## Y$_{2}$AuZn$_{7}$ (#115)
r²SCAN results
maximum ρλ over the transport axes: 14.1 ×10⁻¹⁶ Ω m²

## Na$_{3}$CeCr$_{2}$Se$_{6}$ (#12)
r²SCAN results
V$_{zz}$(Cr): -0.17 ×10²¹ V/m²
asymmetry parameter of the electric field gradient at Cr: 0.35
abs(C$_{Q}$) for Cr: 0.616 MHz
highest zero-field quadrupole resonance frequency of the Cr nuclei: 0.314 MHz

## amorphous AlN, interstitial Ag, mean over sites
HSE results
remark: this method failed its lab check in oxides; a learned potential made the glass; often metastable
(+2/+1) level relative to the valence band maximum: 0.14 eV
(+2/+1) level's depth below the conduction band minimum: 3.38 eV

## Li$_{4}$Ta$_{3}$NbO$_{12}$ (#146)
r²SCAN results
temperature coefficient of the conduction band edge at 300 K (fixed lattice): -0.44 meV/K
zero-point shift ΔE$_{CBM}$ excluding lattice expansion: -330 meV
CB edge energy shift ΔE$_{c}$ at 300 K excluding lattice expansion: -406 meV

## C15 TaV$_{2}$
revPBE+D3 results
single-crystal elastic constant C33: 289 GPa
single-crystal elastic constant C44: 38.8 GPa
single-crystal elastic constant C66: 38.8 GPa

## SnCdSeTe (#186)
evGW0@r²SCAN results
theoretical energy band gap: 0.97 eV

## Zr$_{4}$W$_{2}$C$_{3}$P$_{3}$ (#15)
r²SCAN results
average partial charge on zirconium by Bader partitioning: 1.81 e
average partial charge on tungsten by Bader partitioning: 1.25 e
average partial charge on carbon by Bader partitioning: -1.91 e
average partial charge on phosphorus by Bader partitioning: -1.34 e

## Ba$_{2}$Hg$_{3}$S$_{2}$ (#129)
r²SCAN results
remark: with spin-orbit coupling
ΔE vs. competing phases: 78 meV atom⁻¹

## C-type Lu$_{2}$O$_{3}$
SCAN results
volume per atom: 13.8 A^3/atom
experiment: volume = 14.04 Å³/atom (diffraction)

## Mn2FeSi (F-43m), (110) surface, ending in Mn2FeSi over Mn2FeSi
r²SCAN results
outward shift δz of outer Fe atoms with respect to mid-slab: 0.06 Å
outward shift δz of outer Si atoms with respect to mid-slab: 0.00 Å

## barium hexafluorostannate (BaSnF6) (R-3m, No. 166)
r²SCAN+rVV10 results
volume per atom: 14.8 A^3/atom

## Cs$_{3}$PuO$_{4}$(OH)$_{2}$·3H$_{2}$O (#15)
r²SCAN shifted to the HSE06 gap results
long-wavelength refractive index: 1.71
clamped-ion dielectric permittivity ε(∞): 2.93
589 nm refractive index: 1.74
birefringence Δn at long wavelengths: 0.143
optical birefringence at 589 nm: 0.157
Abbe number: 30